First-principles data

MS2 gives rocksalt scandium monoselenide (ε_biax = +0.75% in the (110) plane) a volume per atom of 20.4 Å^3/atom. Experiment gives unstrained ScSe (Fm-3m) a volume of 20.09 Å³/atom (diffraction). HISS predicts that the Pd-In-Ga-Al compound Pd4InGaAl4 in C2/m, monoclinic (-1% uniaxial deformation along [001]) has a volume per atom of 16.6 Å^3/atom. MACE-MPA-0 (machine-learned potential) predicts that the Zr-Mo-Cu compound Zr2MoCu in P4/mmm, tetragonal has a volume per atom of 18.2 Å^3/atom. PET-OMat-S (machine-learned potential) predicts that aluminum tin selenide (Al2SnSe) in I-42d, tetragonal has a volume per atom of 27.7 Å^3/atom. r2SCAN meta-GGA predicts that a random mixed crystal of Sc1.8Y0.2Si2O7 in C2/m, monoclinic (remark: The cell didn't keep the structure that is given, since the atoms of one kind of site moved 0.09 Å together, so its values are those of a distorted form) has a volume per atom of 11.6 Å^3/atom. r²SCAN-L gives the Ag-Cu-Sn compound Ag2Cu2Sn in I4mm, tetragonal a volume per atom of 16.9 Å^3/atom. DFT (PBEsol) predicts that CrB-type YGe has a volume per atom of 22.0 Å^3/atom. r²SCAN+rVV10 predicts that PNTe in P-1, triclinic has a volume per atom of 20.6 Å^3/atom. HSE06 hybrid DFT gives Nb3MoW in Cmcm a volume per atom of 16.8 Å^3/atom. DFT (PBEsol) gives Th2N2Se in P-3m1, trigonal (+1% uniaxial deformation along [1-100]) a volume per atom of 19.8 Å^3/atom. HSE06+D3 predicts that tellurium in R-3, rhombohedral (under 1.5 GPa pressure) has a volume per atom of 32.4 Å^3/atom. In experiments on Te (P3121) at ambient pressure, the volume is 33.99 Å³/atom (diffraction). r²SCAN+rVV10 predicts that AgIn4SbSe8 in R3m, rhombohedral has a volume per atom of 26.8 Å^3/atom. r²SCAN+U gives RaMn(PO4)2 in C2/m, monoclinic a volume per atom of 13.5 Å^3/atom. r2SCAN meta-GGA gives cesium potassium fluoride (CsKF2) in R-3m, rhombohedral a volume per atom of 22.7 Å^3/atom. r2SCAN meta-GGA gives Mg2ZnBeTe4 in I-4 a volume per atom of 29.4 Å^3/atom. r2SCAN meta-GGA gives Zr4Ru7As6 in Im-3m a volume per atom of 15.8 Å^3/atom. DFT-LDA predicts that disilver sulfide in Cmcm, orthorhombic has a volume per atom of 18.3 Å^3/atom. Experimentally, Ag2S (P21/c) has a volume of 18.93 Å³/atom (diffraction). r2SCAN meta-GGA gives copper iridium fluoride (CuIrF6) in P-1, triclinic a volume per atom of 12.2 Å^3/atom. r²SCAN+rVV10 predicts that zirconium molybdenum oxide (ZrMoO5) in P-1, triclinic has a volume per atom of 12.2 Å^3/atom. DFT (PBEsol) gives the Mg-Sc-Cu-Ag compound MgScCu2Ag2 in Imm2, orthorhombic a volume per atom of 16.4 Å^3/atom. MS-B86bl predicts that palladium silver selenide (Pd5Ag2Se) in I4mm, tetragonal has a volume per atom of 16.0 Å^3/atom. r²SCAN+D3(BJ) predicts that C10H6Br2N2O4 in P-1, triclinic (under 2 GPa pressure) has a volume per atom of 10.8 Å^3/atom. r2SCAN meta-GGA predicts that SrZnAsF in P4/nmm, tetragonal has a volume per atom of 19.2 Å^3/atom. PET-OMAD-S (machine-learned potential) predicts that tin silicide (Sn3Si2) in R3m, rhombohedral has a volume per atom of 28.3 Å^3/atom.